* Rh4SbTe3 (P63/mmc): r2SCAN meta-GGA bulk modulus K 139 GPa
* NbTiYCaO$_6$ (Cc): r2SCAN meta-GGA bulk modulus K 185 GPa
* GaNi$_4$La (Cmmm): PET-OMat-S (machine-learned potential) bulk modulus K 127 GPa
* FePS (Pmn2$_1$): r2SCAN meta-GGA bulk modulus K 150 GPa
* AgNb$_2$C (R$\bar{3}$m): HSE06 hybrid DFT bulk modulus K 160 GPa
* V6AuAl (Pm-3): r2SCAN meta-GGA bulk modulus K 141 GPa
* AlInCu$_2$Se$_2$S$_2$ (C2): r2SCAN meta-GGA bulk modulus K 73 GPa
* GaIn$_4$IrLa (P4/mmm): r2SCAN meta-GGA bulk modulus K 77 GPa
* MnWO4 (P2/c): MS2 bulk modulus K 137 GPa; vs experiment: bulk modulus = 131 GPa (single crystal, high-pressure single-crystal diffraction of Macavei and Schulz)
* Zn$_2$Cu$_3$Ni$_2$ (P$\bar{1}$): r2SCAN meta-GGA bulk modulus K 164 GPa
* Au4Ga3Sb3 (P3m1): r2SCAN meta-GGA bulk modulus K 85 GPa
* Mo$_3$O$_2$S$_4$ (Cm): r2SCAN meta-GGA bulk modulus K 45 GPa
* Sc$_5$Se$_8$ (C2/m): r2SCAN+rVV10 bulk modulus K 49 GPa
* VTaHfSi$_6$ (P2): DFT (PBEsol) bulk modulus K 174 GPa
* RhLaSi$_3$ (I4mm): r2SCAN meta-GGA bulk modulus K 122 GPa
* BaCaPb (P4/nmm): DFT (PBEsol) bulk modulus K 27 GPa
* MnGaAl (Amm2): r2SCAN meta-GGA bulk modulus K 93 GPa
* LaTeS (P4/nmm): r2SCAN meta-GGA bulk modulus K 65 GPa
* HfAuBa$_2$Se$_5$ (Cmc2$_1$): r2SCAN+rVV10 bulk modulus K 43 GPa
* Pd$_2$Sc$_2$Ge (C2/c): PET-OMat-S (machine-learned potential) bulk modulus K 110 GPa
* MoW$_2$Ta$_8$ (C2/m): r2SCAN meta-GGA bulk modulus K 225 GPa
* HfAgRbTe$_3$ (P2$_1$/m): r2SCAN+rVV10 bulk modulus K 28 GPa
* Cu5AuGa2 (I4/mmm): r2SCAN meta-GGA bulk modulus K 148 GPa
* Ga$_2$Cu$_2$CaSr (P$\bar{3}$m1): r2SCAN meta-GGA bulk modulus K 50 GPa
* Al3CrS6 (R3): r2SCAN meta-GGA bulk modulus K 79 GPa
* Zn$_7$Mg$_2$ (R$\bar{3}$m): r2SCAN meta-GGA bulk modulus K 76 GPa
* InZnFe$_6$N$_2$ (R$\bar{3}$m): r2SCAN meta-GGA bulk modulus K 159 GPa
* Cr2ZrTe4 (C2/m): r2SCAN+rVV10 bulk modulus K 56 GPa
* PtRu$_2$Sc$_3$ (P4/mmm): r2SCAN meta-GGA bulk modulus K 154 GPa
* Mn3Al2Si4 (C2): r2SCAN meta-GGA bulk modulus K 142 GPa
* Ti$_2$HfO (Cmmm): r2SCAN meta-GGA bulk modulus K 161 GPa
* Ru$_2$K$_4$OCl$_{10}$ (I4/mmm): r2SCAN+rVV10 bulk modulus K 21 GPa